* tetragonal Li3Mn2NiAs3 [No. 129], transition: Néel: PBE linear response Curie-Weiss temperature from linear response -2909 K
* orthorhombic HfO2 [No. 29], (100) surface plane, 7.8 Å slab: DFT-PBE (remark: doubtful: it includes the strain energy of another functional's geometry) surface energy γ 1.20 J m-2
* AgAsSe2 [P21/c]: DFT-r2SCAN atomic volume 24.2 Å³ per atom; vs expt.: AgAsSe2 (R-3m): volume = 22.54 Å³/atom (diffraction)
* orthorhombic KVO3·H2O [No. 62]: G₀W₀@r²SCAN, before the exciton calculated G₀W₀ quasiparticle gap (excitonic effects neglected) 5.62 eV
* rhombohedral Tl2Y2SnS5 [No. 160]: DFT-HSE06 calculated bandgap 0.72 eV
* MgHgSe2 [P-4m2], on the lattice of MgCdSe2: DFT-PBEsol bulk modulus K 52 GPa
* Li3Pt [Pm-3m]: DFT-r2SCAN mass per unit volume 6.52 g/cm3, E_hull (compound itself excluded from the hull) 77 meV per atom, cohesion energy 2.96 eV per atom, DOS at the Fermi level 0.31 per eV per atom
* orthorhombic VMn [No. 65]: DFT-r2SCAN mass per unit volume 6.52 g/cm3, E_hull (compound itself excluded from the hull) 99 meV per atom, cohesion energy 4.08 eV per atom, DOS at the Fermi level 0.46 per eV per atom